DFT results

[r2SCAN meta-GGA] bismuth fluoride (Pnma), treated as non-magnetic: enthalpy of formation = -2.61 eV atom⁻¹; vs measured: BiF3 (Pnma): formation enthalpy -899.6 kJ/mol (solution calorimetry)
[DFT (PBEsol)] Ca₃Hf₃Sb₂P₄ (P-1): enthalpy of formation = -1.07 eV atom⁻¹
[r2SCAN+D4] GeTe (Pnma): enthalpy of formation = -0.02 eV atom⁻¹; vs measured: GeTe (R3m): formation enthalpy -49.6 kJ/mol, or -0.257 eV per atom (at 298 K)
[r2SCAN meta-GGA] Ta2Pd9Ag (P4/mmm): enthalpy of formation = -0.39 eV atom⁻¹
[r2SCAN meta-GGA] La8ZnAl2 (Immm): enthalpy of formation = -0.17 eV atom⁻¹
[r2SCAN+rVV10] C₁₅H₁₇N₃O₃ (P-1): enthalpy of formation = -0.20 eV atom⁻¹
[r2SCAN+rVV10] BaCd₂As₂S₆ (Cmce): enthalpy of formation = -0.88 eV atom⁻¹
[r2SCAN meta-GGA] CuZn₂AlSe₄ (I-4): enthalpy of formation = -0.80 eV atom⁻¹
[DFT (PBEsol)] Pd2NiSn (P4/nmm): enthalpy of formation = -0.39 eV atom⁻¹
[r2SCAN+rVV10] LiBaAs2 (Pnma): enthalpy of formation = -0.96 eV atom⁻¹
[r2SCAN meta-GGA] Hf2B (I4/mcm): enthalpy of formation = -0.34 eV atom⁻¹
[r2SCAN meta-GGA] La₂RuCu₃Ga₄ (P-4m2): enthalpy of formation = -0.48 eV atom⁻¹
[MS0] NiAs-type CrTe (P63/mmc): enthalpy of formation = -0.21 eV atom⁻¹
[r2SCAN meta-GGA] AcAg₂Zn₃ (P6/mmm): enthalpy of formation = -0.26 eV atom⁻¹
[r2SCAN+SOC] InGa₂BP₃Sb (Amm2): enthalpy of formation = -0.23 eV atom⁻¹
[MS0] Mg2HgZn3Te6 (P3m1) (remark: doubtful: it includes the strain energy of another functional's geometry): enthalpy of formation = -0.57 eV atom⁻¹